Simulation summary

According to rVV10, α-MnSO<sub>4</sub> has an atomic volume of 12 Å^3/atom. As measured, it has a volume of 12.09 Å³/atom (diffraction). At the LDA level, Zr2Fe2Al (space group Immm) shows an atomic volume of 15 Å^3/atom. At the r2SCAN level, tetragonal ordered Hf<sub>0.5</sub>Ti<sub>1.5</sub>As (space group I4mm) shows an atomic volume of 17 Å^3/atom. At the r2SCAN level, tetragonal Ti<sub>3</sub>Ir<sub>2</sub>Pt (space group P4/mmm) (-2.4% biaxial strain in the (001) plane) shows an atomic volume of 15 Å^3/atom. At the PBEsol level, monoclinic K<sub>2</sub>LiF<sub>3</sub> (space group C2/c) shows an atomic volume of 16 Å^3/atom. According to r2SCAN+U, Na2PbNpI8 (space group P2/m) has an atomic volume of 43 Å^3/atom. According to PET-OMat-S (machine-learned potential), rhombohedral Hf<sub>2</sub>Ti<sub>2</sub>NbN<sub>5</sub> (space group R-3m) has an atomic volume of 11 Å^3/atom. According to HSE06, trigonal Ba<sub>2</sub>Li<sub>6</sub>In (space group P-3m1) (-3% uniaxial strain along [0001]) has an atomic volume of 29 Å^3/atom. At the PET-OMAD-S (machine-learned potential) level, tetragonal Ga<sub>3</sub>BP<sub>4</sub> (space group P-4m2) (Pmm2 order) shows an atomic volume of 18 Å^3/atom. According to HSE06, ZrMnCo3Cu (space group R3m) (remark: doubtful) has an atomic volume of 14 Å^3/atom. According to r2SCAN, In2Al3P5 (space group R3m) has an atomic volume of 22 Å^3/atom. At the r2SCAN level, orthorhombic La<sub>3</sub>NiPt<sub>2</sub>ZnSn<sub>2</sub> (space group Amm2) shows an atomic volume of 23 Å^3/atom.